## Sc2TlO4F in C2/m
LDA results
calculated E<sub>g</sub>: 1.66 eV

## orthorhombic ZnHg<sub>3</sub>Se<sub>2</sub>Te<sub>2</sub> in Cmm2, keeping the CdHg<sub>3</sub>Se<sub>2</sub>Te<sub>2</sub> lattice
PBEsol results
calculated E<sub>g</sub>: 0.00 eV

## Mg4LaAl3 in P4/mmm, -2% biaxial strain in the (100) plane
r²SCAN results
calculated E<sub>g</sub>: 0.00 eV

## trigonal SrMgAu<sub>2</sub>Zn<sub>2</sub> in P-3m1, (11-20) face, 4.5 Å thick film
rMS-RPBEl results
calculated E<sub>g</sub>: 0.00 eV

## PbHgSe2 in Amm2, at 2 GPa
LDA results
calculated E<sub>g</sub>: 0.00 eV

## HfSn4S4Se6 in P3m1
HSE06+D3(BJ) results
calculated E<sub>g</sub>: 1.23 eV

## triclinic Ba<sub>3</sub>As<sub>2</sub>O<sub>6</sub> in P-1
r²SCAN results
calculated E<sub>g</sub>: 3.82 eV

## trigonal Cs<sub>3</sub>TlCa<sub>2</sub>Cl<sub>9</sub> in P-3m1
HSE06 results
calculated E<sub>g</sub>: 0.91 eV

## Ir2Al2Ge in P-3m1
HSE06 results
calculated E<sub>g</sub>: 0.00 eV

## KPu2S6 in Immm
r²SCAN results
calculated E<sub>g</sub>: 0.00 eV

## monoclinic Li<sub>2</sub>Mo(PO<sub>4</sub>)<sub>2</sub> in Cc
r2SCAN+U results
calculated E<sub>g</sub>: 1.49 eV

## tetragonal Ru<sub>4</sub>Ni<sub>5</sub> in I4/m, keeping the Fe<sub>4</sub>Ni<sub>5</sub> lattice
PBEsol results
calculated E<sub>g</sub>: 0.00 eV

## Cs3Sb2Br9 in P-3m1
LDA results
calculated E<sub>g</sub>: 1.57 eV
experimental value: optical gap = 2.3 eV (powder)

## rhombohedral GdSiTe<sub>3</sub> in R-3
HSE06 results
calculated E<sub>g</sub>: 1.52 eV

## MgAlSiN3 in Cc
GW (G0W0@r2SCAN) results
calculated E<sub>g</sub>: 6.29 eV

## monoclinic RhV<sub>2</sub>S<sub>4</sub> in C2/m
r²SCAN results
calculated E<sub>g</sub>: 0.00 eV